At the r2SCAN+rVV10 level, CsLaIn2Cl6 in R3 shows a normalized first moment of the occupied In 5s projected density of states about the VBM of -1.87 eV, a 5p orbital population per In atom (occupied states) of 0.8, a 3p orbital population per Cl atom (occupied states) of 5.5 and a normalized first moment of the occupied Cl 3p projected density of states about the VBM of -2.45 eV.
According to r2SCAN+rVV10, orthorhombic NaAgHgCl4 in Imma has a hole effective mass along [001] of 2.9 m₀, a hole effective mass along the a axis of 2.9 m₀ and a m_h* along b of 5.7 m₀.
At the r²SCAN level, Sr2Eu(PO4)2 in R-3m shows an electron mass m* in the basal (ab) plane of 0.44 m₀ and an electron m* (∥ c) of 0.60 m₀.
At the r²SCAN level, tetragonal Mg7Au2In in I4/mmm shows a calculated energy band gap of 0.0 eV.
According to PET-OMat-S (machine-learned potential), tetragonal W2Rh4CuNi in P4/mmm (periodic 1/1 multilayer) has an incompressibility of 259 GPa.
According to r2SCAN+U, orthorhombic CuRhO3 in Cmmm has a lightness in the CIE L*a*b* color space of 61, an a* value of -2, a CIELAB yellow-blue coordinate b* of 4 and a C*_ab of 5.
According to r²SCAN, cubic Sr2Ta2O7 in Fd-3m has an enthalpy of formation of -3.3 eV atom⁻¹.
According to HSE06 with spin–orbit coupling, electrons as charge carriers in rock-salt KI has an absolute Seebeck coefficient S(T = 600 K) at doping level N = 1e+18 cm⁻³ of -441 μV/K, an absolute Seebeck coefficient S(T = 600 K) at doping level N = 1e+19 cm⁻³ of -248 μV/K and an absolute Seebeck coefficient S(T = 600 K) at doping level N = 1e+20 cm⁻³ of -90 μV/K.
At the r²SCAN level, tetragonal Ta2Ir2GaSb in I-42d shows a Ta c-axis RMS displacement at 298 K of 0.054 Å, an rms displacement of Ta perpendicular to c at 298 K of 0.054 Å, an Ir c-axis RMS displacement at 298 K of 0.055 Å, an rms displacement of Ir perpendicular to c at 298 K of 0.055 Å, a Ga c-axis RMS displacement at 298 K of 0.067 Å and an rms displacement of Ga perpendicular to c at 298 K of 0.070 Å.
At the DSH level, BaMgTl2Cl6 in R-3 shows a calculated lowest direct band-gap energy E_dir of 6.628 eV.
According to HSE06 with spin–orbit coupling, electrons as charge carriers in monoclinic SrZrGeO5 in C2/c has a max. power factor/τ (T = 300 K) of 2.9 ×10¹⁰ W/(m K² s), a max. power factor/τ (T = 600 K) of 7.7 ×10¹⁰ W/(m K² s) and a max. power factor/τ (T = 900 K) of 13 ×10¹⁰ W/(m K² s).
According to HSE06 fit to orders, Monte Carlo, Mn2Fe2OsF15 in C2/c (transition: Néel) has an antiferromagnetic ordering temperature T_N by HSE06 total-energy mapping of 263 K.
At the AM05 level, hexagonal La2O3 in P-3m1 shows an incompressibility of 119 GPa. In the lab, it shows a bulk modulus of 113 GPa (powder, high-pressure equation of state).
At the LDA level, NbHfB2 in Amm2 (on the lattice of NbWB2) shows an electronic density of states near the Fermi level (within about 0.2 eV) of 0.384 states/eV per atom and an average v_F of 4.836 10⁵ m/s.
According to r2SCAN+D3(BJ), trigonal ZrTiPtSe6 in P3m1 has a lowest zone-centre optic mode frequency (negative when imaginary) of 23.20 cm-1.
At the r2SCAN+U+rVV10 level, orthorhombic ordered TiI0.5Cl1.5 in Pmn21 shows a cell volume per atom of 27 Å³/atom.
At the r²SCAN level, rhombohedral CaHf2Zn9 in R-3m shows a free-carrier plasma frequency of 4.04 eV, a square root of the mean-square Fermi velocity of 4.85 ×10⁵ m/s, a figure of merit ρ_0λ of 15.8 ×10⁻¹⁶ Ω m², a lowest Drude plasma frequency of 3.71 eV, a largest principal value of ω_p of 4.19 eV and a ρλ product along the best axis of 14.6 ×10⁻¹⁶ Ω m².
At the r2SCAN+rVV10 level, CaSn3Se4 in Pm shows an incompressibility K of 38.9 GPa.
According to r²SCAN, tetragonal HfPdAl2 in P4/mmm has a worst-axis ρ_0λ of 16.2 ×10⁻¹⁶ Ω m².
At the r2SCAN with spin–orbit coupling level, holes in Ba10(PO4)6S in P-3 (remark: The holes are so heavy that they may hop rather than move in bands, which the calculation assumes) shows an absolute Seebeck coefficient S(T = 900 K) at doping level N = 1e+18 cm⁻³ of 743 μV/K, an absolute Seebeck coefficient S(T = 900 K) at doping level N = 1e+19 cm⁻³ of 544 μV/K, an absolute Seebeck coefficient S(T = 900 K) at doping level N = 1e+20 cm⁻³ of 345 μV/K and an absolute Seebeck coefficient S(T = 900 K) at doping level N = 1e+21 cm⁻³ of 133 μV/K.
At the r2SCAN+U level, orthorhombic MgVBO4 in Cmcm shows a stiffness coefficient c44 of 148 GPa, a stiffness coefficient c55 of 76.5 GPa and a stiffness coefficient c66 of 31.8 GPa.
At the r2SCAN+U+rVV10 level, trigonal Cs2PbMnBr6 in P-3m1 shows an electron mass m* in the basal (ab) plane of 1.1 m₀ and an electron m* (∥ c) of 2.4 m₀.
According to HSE06 with spin–orbit coupling, alpha-As2Se3 has a Seebeck coefficient along the most conductive principal axis at 900 K without doping of 550 μV/K, a 900 K undoped thermopower along the axis of second-highest σ of -490 μV/K and a 900 K undoped thermopower along the axis of third-highest σ of -558 μV/K.
At the PBEsol ΔSCF, scaled to measurement level, KGdSiO4 in Pnma shows an estimated position of the lowest-energy 4f–5d absorption of trivalent cerium of 3.58 eV.